First-principles data

## tetragonal YbSe2 (P4/nmm, no. 129), (100) surface, terminated by YbSe2 over YbSe2
r²SCAN results
outer atoms move out from slab middle (Yb): -0.30 Å

## tetragonal ordered BaMgGe0.5Si0.5 (P4mm, no. 99)
r²SCAN results
volume: 29 Å³/atom

## trigonal Y2O2CN2 (P-3m1, no. 164)
r²SCAN results
distance to the next valence band: 0.00 eV

## NdPO4 (P21/c)
HSEsol results
bulk modulus: 131 GPa
observed: bulk modulus 127 GPa (polycrystal)

## V4MoC4 (I4/m)
PET-OMAD-S (machine-learned potential) results
lowest optical phonon at the zone centre (negative if imaginary): 134.1 cm⁻¹

## orthorhombic WCaSr2N4 (Pmn21, no. 31)
r²SCAN results
mean Bader charge (Sr): 1.48 e
mean Bader charge (Ca): 1.49 e
mean Bader charge (W): 2.38 e
mean Bader charge (N): -1.71 e

## cubic PbSiO3 (Pm-3m, no. 221), (001) plane strained biaxially by -4.5%, remaining dimensions unchanged
r²SCAN results
remark: doubtful
birefringence (extraordinary less ordinary index): -0.025
observed: unstrained PbSiO3 (alamosite, P2/c): size of the birefringence 0.021 (single crystal, at 589 nm)

## monoclinic RuBiO4 (Pc, no. 7)
r2SCAN and PBEsol+U results
strongest infrared line: 479 cm-1
strongest infrared line's intensity: 2282 km/mol
total infrared intensity: 12765 km/mol
highest polar longitudinal frequency: 709 cm-1

## BiClTe/SnSb2Te4 van der Waals heterostructure
r2SCAN+rVV10 results
binding energy: 12.9 meV/Å²
spacing: 3.66 Å
interface dipole: 0.0105 eV

## cubic InZnLaMg (F-43m, no. 216), Ga_Zn, on 1 of 8 sublattice sites
GGA-PBEsol results
remark: doubtful: the k-mesh, or the interpolation on it, may be too coarse
substitution energy: -0.3 eV

## tetragonal Zn3CuHf4 (P4/mmm, no. 123), (110) surface, thickness t = 4.6 Å
r2SCAN+D3(BJ) results
work function: 4.0 eV

## monoclinic Mg2CuRb3Cl9 (C2/m, no. 12)
r2SCAN+rVV10 results
electron density of states mass: 3.9 m_e
effective density of conduction states at 300 K: 1.9e+20 per cm³
distance to the next conduction band of its spin: 3.63 eV
hole mass: 2.9 m_e
hole density of states mass: 4.9 m_e
effective density of valence states at 300 K: 2.8e+20 per cm³

## Sr2PdGa3Sn4 (P-4m2)
r²SCAN results
colour CIELAB (L*): 80
colour CIELAB (a*): 1
colour CIELAB (b*): -1
colour CIELAB (C*): 2

## monoclinic C14H20Br3IN2 (C2/c, no. 15)
HSE results
theoretical band gap: 3.5 eV

## monoclinic In2Li2GeSe6 (Cc, no. 9)
optB86b-vdW results
lattice constant a: 12.775 Å
lattice constant b: 7.458 Å
lattice constant c: 12.744 Å
cell angle β: 110.20 degrees
observed: a = 12.723, b = 7.453, c = 12.67 Å (single crystal, 296 K, single-crystal diffraction, on the paper's own axes)

## YbAu2Si2 (I4/mmm)
r²SCAN results
shear modulus: 41.2 GPa
Young's modulus: 110 GPa
Poisson ratio: 0.34
density: 11.2 g/cm³
hydrostatic bulk modulus: 111 GPa
universal anisotropy index: 0.63